{"compound": "magnesium chromium sulfide (Mg5CrS6)", "space_group": "No. 12", "system": "(10-1) face, S-terminated, with Mg5CrS4 beneath", "method": "DFT (r2SCAN)", "offset of the empty surface band minimum below the bulk CBM [eV]": 0.32, "half the trace of the surface stress tensor (tensile positive) [N/m]": 2.2}
{"compound": "Mg2InHf3Ir6 intermetallic", "space_group": "No. 71", "method": "HSEsol", "computed energy band gap [eV]": 0.00}
{"compound": "Sr2VO(PO4)2(10-1) surface", "space_group": "No. 9", "system": "terminated by 2 O, with O beneath, from the bulk band edges", "method": "r2SCAN+U", "conduction band minimum below the vacuum level [eV]": 4.53}
{"compound": "YVO2(SeO3)2", "space_group": "No. 39", "method": "hybrid DFT (HSE06)", "computed minimum direct band gap [eV]": 2.59, "bandgap calculated with spin–orbit coupling (SOC) [eV]": 2.57, "experimental value": "band gap = 2.7 eV (powder, UV-vis diffuse reflectance)"}
{"compound": "cesium bismuth zinc telluride (CsBiZnTe3)", "space_group": "No. 63", "method": "r2SCAN+rVV10", "heat capacity per unit mass at constant volume and 298 K [J g⁻¹ K⁻¹]": 0.186}
{"compound": "Ag2Zn7 intermetallic", "space_group": "No. 162", "system": "H_i^×, Zn-rich limit, 27-atom supercell", "method": "PET-OMat-S (machine-learned potential)", "E_f [eV]": 0.70}
{"compound": "FrCdP", "space_group": "P4/nmm", "system": "(100) surface, 20.2 Å film", "method": "DFT (r2SCAN)", "computed energy band gap [eV]": 0.60}
{"compound": "KNa2YCl6", "space_group": "R3", "system": "+3% biaxial strain in the (0001) plane", "method": "DFT (PBEsol)", "average volume per atom [Å³/atom]": 28.3}